We ran PBE0 on YCd4O(BO3)3 [Cm] (structure relaxed at the r²SCAN level) and found that its calculated direct band gap is 4.63 eV.
When CsCuTc2O8 [P-3] is calculated with HSE06 hybrid DFT, the calculated direct band gap is 1.95 eV and the calculated band gap in the presence of spin-orbit coupling is 1.83 eV.
We ran GW (G0W0@r2SCAN) on NaNiIO6 [P312] and found that its calculated direct band gap is 3.11 eV, its renormalisation factor Z at the valence-band maximum is 0.68, its QP weight at the CBM is 0.69, its calculated band gap in the presence of spin-orbit coupling is 2.99 eV and its calculated smallest same-k valence-to-conduction gap with SOC is 3.08 eV.
We ran HSE06 hybrid DFT on AgMgNiF6 [C2/c] and found that its calculated direct band gap is 2.09 eV.
We ran HSE06 hybrid DFT on C6H13Cl2NO [P-1] and found that its calculated direct band gap is 6.54 eV and its calculated band gap in the presence of spin-orbit coupling is 6.39 eV.
When CaMg2Se3 [I4/mmm] is calculated with HSE06 hybrid DFT, the calculated direct band gap is 3.00 eV and the calculated band gap in the presence of spin-orbit coupling is 2.85 eV.
When CN [Pnnm] is calculated with HSE06 hybrid DFT, the calculated direct band gap is 6.13 eV, the D_calc is 3.56 g/cm^3 and the ΔE vs. competing phases is 388 meV per atom.
We ran HSE06 hybrid DFT on BaB4O7 [Pmn21] and found that its calculated direct band gap is 9.10 eV and its calculated band gap in the presence of spin-orbit coupling is 8.73 eV.
We ran HSE06 hybrid DFT on Zn11Se10Cl2 [P-4m2] and found that its calculated direct band gap is 2.60 eV.
We ran r2SCAN meta-GGA on Ba3Eu2MoO9 [C2/m] and found that its calculated direct band gap is 0.09 eV.
When cobalt ferrite [Imma] is calculated with r2SCAN0, the calculated direct band gap is 3.54 eV.
We ran HSE06 hybrid DFT on Mg2CrV3S8 [R-3m] and found that its calculated direct band gap is 1.91 eV.
When Ni3Fe(PO4)4 [Pm] is calculated with HSE06 hybrid DFT, the calculated direct band gap is 0.49 eV.
We ran HSE06 hybrid DFT on YbReN3 [C2/c] and found that its calculated direct band gap is 0.81 eV, its calculated band gap in the presence of spin-orbit coupling is 0.33 eV and its calculated smallest same-k valence-to-conduction gap with SOC is 0.36 eV.
When BiHg4S2Cl5 [P21] is calculated with HSE06 hybrid DFT, the calculated direct band gap is 3.28 eV, the calculated band gap in the presence of spin-orbit coupling is 2.64 eV and the calculated smallest same-k valence-to-conduction gap with SOC is 2.68 eV. In experiments on it, the band gap is 2.52 eV (powder, diffuse reflectance).
We ran HSE06 hybrid DFT on AcIClF [R3m] and found that its calculated direct band gap is 4.70 eV, its calculated band gap in the presence of spin-orbit coupling is 4.32 eV and its calculated smallest same-k valence-to-conduction gap with SOC is 4.34 eV.